Calculated properties

Calculations on Bi₄STe₄Se (space group Cm, No. 8) with r2SCANh yield a calculated energy gap of 1.04 eV.
Calculations on FeAsTe (space group P21/c) with r2SCAN yield a calculated energy gap of 0.93 eV.
With LDA, we obtain for AgAuBr₆ (space group P312, No. 149) a calculated energy gap of 0.00 eV.
With HSE06, we obtain for Rh₃Ni₂O₈ (space group C2/m, No. 12) a calculated energy gap of 0.00 eV.
Calculations on Zn₄SiGe₃O₁₂ (space group Cm, No. 8) (ε_biax = +3% in the (010) plane) with r2SCANh yield a calculated energy gap of 4.28 eV.
With B3LYP, we obtain for stannite-type copper zinc tin selenide a calculated energy gap of 0.78 eV. In the lab, Cu2ZnSnSe4 (kesterite, I-4) shows a band gap of 1.0 eV (approximate value).
Calculations on ZrScAgSe₄ (space group Imma, No. 74) with r2SCAN+rVV10 yield a calculated energy gap of 0.47 eV.
Calculations on CaAu4Sb2 (space group R-3m) with rSCAN yield a calculated energy gap of 0.00 eV.
Calculations on CdLi₂SiSe₄ (space group Pmn2₁, No. 31) with GW (G0W0@HSE06) yield a calculated energy gap of 3.68 eV.
With HSE06, we obtain for CsPrS2 (space group R-3m) (remark: 4f levels left out) a calculated energy gap of 3.01 eV.
Calculations on Al₂In₂N₃As (space group Cmm2, No. 35) (3 GPa) with PBEsol yield a calculated energy gap of 0.00 eV.
Calculations on Cd₄MgSe₂Te₃ (space group R3m, No. 160) with HSE03 yield a calculated energy gap of 1.04 eV.
Calculations on a random solid solution of LuScSi₂O₇ (space group C2/m, No. 12) with HSE06 yield a calculated energy gap of 6.48 eV.
Calculations on NbVO5 (space group P4) with r2SCAN+rVV10 yield a calculated energy gap of 2.30 eV.
Calculations on CuRh₂B (space group Cmcm, No. 63) with r2SCAN yield a calculated energy gap of 0.00 eV.
Calculations on MgCa₆Sr (space group Amm2, No. 38) with r2SCAN yield a calculated energy gap of 0.00 eV.
Calculations on TiSc₂O₅ (space group Cmc2₁, No. 36) with HSE06 yield a calculated energy gap of 4.98 eV.
Calculations on MgBa₂SbO₆ (space group Fm3̄m, No. 225) with WC yield a calculated energy gap of 0.00 eV.
With HSE06, we obtain for AlB2-type hafnium diboride a calculated energy gap of 0.00 eV. In experiments on HfB2 (P6/mmm), the band gap is 0 eV (a metal, no gap).
With HSE06, we obtain for the (001) surface of La3Ni2Si3 (space group Cmcm) (7.6 Å film) a calculated energy gap of 0.00 eV.
With HSEsol, we obtain for the (110) surface of Ag4CuAl3 (space group P2/m) (7.4 Å film) a calculated energy gap of 0.00 eV.
Calculations on MgAgLiF₄ (space group Imma, No. 74) with HSE06 yield a calculated energy gap of 4.26 eV.
Calculations on C₆HF₂N₃O₆ (space group C2, No. 5) with PBE0 yield a calculated energy gap of 5.00 eV.
Calculations on vanadium(III) nitride (space group R3m, No. 160) with r2SCAN yield a calculated energy gap of 0.00 eV. In experiments on VN (NaCl type, Fm-3m), the band gap is 0 eV (a metal, no gap).
Calculations on K6OTe2 (space group Fm-3m) with DD-RSH-CAM yield a calculated energy gap of 2.98 eV.
With HSE06, we obtain for cubic K2SiH6 (space group Fm-3m) a calculated energy gap of 3.11 eV.
Calculations on TiHf₅Ba₂Ra₄O₁₈ (space group C2/m, No. 12) with r2SCANh yield a calculated energy gap of 3.98 eV.
Calculations on ZrY₂P₃ (space group I4/mmm, No. 139) (ε_biax = -0.5% in the (001) plane) with HSE06 yield a calculated energy gap of 0.00 eV.
With HSE06, we obtain for Rb3Ta2AsS11 (space group Cc) (on the r2SCAN+rVV10 structure) a calculated energy gap of 2.79 eV. Experiment gives Rb3Ta2AsS11 (Cc) an optical gap of 2.21 eV (powder, electronic absorption spectroscopy).
With r2SCAN+U, we obtain for NASICON-type MnTi₄P₆O₂₄ a calculated energy gap of 3.02 eV.
Calculations on strontium nickel tungstate (space group C2/m, No. 12) with HSE06 yield a calculated energy gap of 4.43 eV. As measured, Sr2NiWO6 (I4/m) has a band gap of 3.17 eV (powder, diffuse reflectance).
With AM05, we obtain for the (10-10) surface of Sc3Rh4Zn (space group R-3m) (6.4 Å film) a calculated energy gap of 0.00 eV.